First-principles data

## tetragonal Pd5ZnSe(101) (P4/mmm, no. 123), top layer half a layer of Pd, then Pd and Pd
r²SCAN results
E_vac − E_F: 4.59 eV

## monoclinic ZrW2MoSe3S5 (Pm, no. 6), uniaxial strain ε = +0.5% along [100]
r2SCAN+D3(BJ) results
longest Zr–X distance (X = first-shell neighbor): 2.691 angstrom
⟨ε_⊥⟩: -0.091 %

## tetragonal Au4InSn2Bi (I4/mmm, no. 139)
r²SCAN results
N_5d(E_F) of Au in states/(eV·Au atom): 0.079
N_5s(E_F) of In in states/(eV·In atom): 0.14
N_5p(E_F) of In in states/(eV·In atom): 0.37
N_5s(E_F) of Sn in states/(eV·Sn atom): 0.046
N_5p(E_F) of Sn in states/(eV·Sn atom): 0.60
N_6s(E_F) of Bi in states/(eV·Bi atom): 0.027

## monoclinic Tl2Pt(CN)4 (P2_1/c, no. 14)
r²SCAN results
shear modulus: 6.6 GPa
Young modulus: 17.8 GPa
Poisson coefficient: 0.35
calculated density: 5.45 g cm⁻³
bulk modulus (K): 17.9 GPa
universal anisotropy index A^U: 2.5
expt.: Tl2Pt(CN)4 (phase not stated): density = 5.44 g/cm³ (single crystal, X-ray density from cell volume, orthorhombic, X-ray diffraction)

## cubic TlMgVO4 (F-43m, no. 216)
r²SCAN results
m_e*: 1.80 mₑ

## Na4OBr2 (I4/mmm), holes
HSE06+SOC results
remark: The holes are so heavy that they may hop rather than move in bands, which the calculation assumes
max. power factor/τ (T = 300 K): 15 ×10¹⁰ W/(m K² s)
max. power factor/τ (T = 600 K): 21 ×10¹⁰ W/(m K² s)
max. power factor/τ (T = 900 K): 21 ×10¹⁰ W/(m K² s)

## rhombohedral ordered Sn0.2Ge0.8Se0.8Te0.2 (R3m, no. 160)
mBJ results
calculated energy band gap: 0.40 eV

## tetragonal TiFe2In (P4/mmm, no. 123)
MS0 results
remark: doubtful
V/N: 15.0 Å^3/atom

## cubic ZrRuFeSn (F-43m, no. 216), cell parameters taken from ZrRuFeGe
optPBE-vdW results
maximum site-projected spin moment: 0.000 μB
Poisson's ratio (Hill): 0.300
longitudinal acoustic velocity (polycrystalline average): 6.507 km/s
shear sound speed (polycrystalline): 3.479 km/s
Debye temperature from elastic constants: 471.4 K

## La3CuSiSe7 (P63), Cr on Cu's site
r2SCAN+rVV10 with HSE06 band edges results
ZPL of the conduction-band-to-defect transition (initial charge state +2): 1.31 eV
d_FC (electron capture, initial charge state +2): 0.48 eV
average phonon energy for electron capture in charge state +2: 16 meV
lower-bound Huang-Rhys factor for capture of an electron by the defect with charge +2: 30.4
classical activation energy for non-radiative electron capture by a centre of charge +2: 0.35 eV
emission peak energy for radiative electron capture in charge state +2: 0.83 eV

## SmTiO3Cl (C2/m), electrons
HSE06 results
remark: The electrons are so heavy that they may hop rather than move in bands, which the calculation assumes
thermopower at 600 K for a doping level of 1e+18 cm⁻³: -782 uV/K
thermopower at 600 K for a doping level of 1e+19 cm⁻³: -584 uV/K
thermopower at 600 K for a doping level of 1e+20 cm⁻³: -386 uV/K
thermopower at 600 K for a doping level of 1e+21 cm⁻³: -185 uV/K

## film of Sb (0001) on Si2N2O (110)
r2SCAN+rVV10 with HSE06 band edges results
electron injection barrier: 4.10 eV

## tetragonal ordered Cu2Cd0.5Zn0.5SnS4 (P-42m, no. 111)
r²SCAN results
bulk modulus K: 74 GPa

## triclinic ScTi2VO6 (P1, no. 1)
r2SCAN+U results
C11: 306 GPa
C12: 157 GPa
C13: 133 GPa
C22: 327 GPa
C23: 131 GPa
C33: 264 GPa

## alpha-GeTe (R3m), neutral Te vacancy, Te-rich
r2SCAN+rVV10 results
formation enthalpy: 2.17 eV

## orthorhombic NbIrS4 (Pmn2_1, no. 31), CB electrons
HSE06+SOC results
thermopower at 600 K for a doping level of 1e+18 cm⁻³: -683 uV/K
thermopower at 600 K for a doping level of 1e+19 cm⁻³: -493 uV/K
thermopower at 600 K for a doping level of 1e+20 cm⁻³: -295 uV/K
thermopower at 600 K for a doping level of 1e+21 cm⁻³: -106 uV/K

## rhombohedral Rb4UNp3S8 (R-3m, no. 166)
r2SCAN+rVV10 results
calculated energy band gap: 0.00 eV

## monoclinic ScO2 (C2/m, no. 12)
HSE06 results
calculated lowest direct bandgap: 5.46 eV

## hexagonal ZrAuGa (P6_3mc, no. 186)
rSCAN results
V/N: 18.6 Å^3/atom

## NiAs-type AuSn, +3% strain along the [1-100] axis, no transverse cell relaxation
r2SCAN+D3(BJ) results
calculated energy band gap: 0.00 eV
expt.: unstrained AuSn (B8_1, P63/mmc): band gap = 0 eV (a metal, no gap)

## monoclinic Ca3Co2O6 (C2/c, no. 15)
HSE06 results
calculated energy band gap: 2.67 eV
expt.: Ca3Co2O6 (R-3c): band gap = 1.35 eV (film, UV-visible absorption)

## hexagonal Ti2RhPtAl2 (P-6m2, no. 187)
SevenNet-l3i5 (machine-learned potential) results
G_H: 27.67 GPa
Hill Young's modulus E_H: 78.92 GPa
elastic stiffness constant C11: 238.1 GPa
elastic stiffness constant C12: 187.8 GPa
elastic stiffness constant C13: 123.4 GPa
elastic stiffness constant C33: 257.6 GPa

## orthorhombic TbNiGe (Pnma, no. 62)
r²SCAN results
DOS at the Fermi level: 0.59 per eV per atom

## Ag3BiCl6 (R-3)
HSE06 results
magnetic moment: 0.00 μ_B/atom

## orthorhombic NaAlZr2O6 (Pmm2, no. 25)
PBEsol results
remark: doubtful
hole effective mass m_h* harmonically averaged over directions: 2.560 mₑ

## rhombohedral V2CS (R-3m, no. 166)
r²SCAN results
number of electrons in occupied 3d states per V atom: 3.8
normalized first moment of the occupied V 3d projected density of states about E_F: -2.96 eV
number of electrons in occupied 2p states per C atom: 3.4
normalized first moment of the occupied C 2p projected density of states about E_F: -4.52 eV
number of electrons in occupied 3p states per S atom: 4.7
normalized first moment of the occupied S 3p projected density of states about E_F: -4.91 eV

## monoclinic RuRh2Pt (C2/m, no. 12)
r²SCAN results
enthalpy of formation: -0.01 eV per atom

## trigonal HgTe (P3_221, no. 154), (11-20) biaxial strain, ε = +2%
HSE06 results
minimum optical phonon frequency ω_min at the Γ point (imaginary modes negative): 16.65 cm⁻¹

## monoclinic Zn2BN2Cl (C2/c, no. 15)
PET-MAD-S 1.6 (machine-learned potential) results
minimum optical phonon frequency ω_min at the Γ point (imaginary modes negative): 73.81 cm⁻¹

## SrOs2F11 (I4/mcm), 189Os Mössbauer spectrum
r²SCAN results
Os isomer shift relative to a ¹⁸⁹Ir source: 0.99 mm/s

## triclinic Cr2SnV3(PO4)6 (P1, no. 1)
r2SCAN+U results
DOS at the Fermi level: 0.27 per eV per atom

## monoclinic Sc6Se2S3 (C2/m, no. 12)
r²SCAN results
product of resistivity and electron mean free path along the least favourable axis: 44.5 ×10⁻¹⁶ Ω m²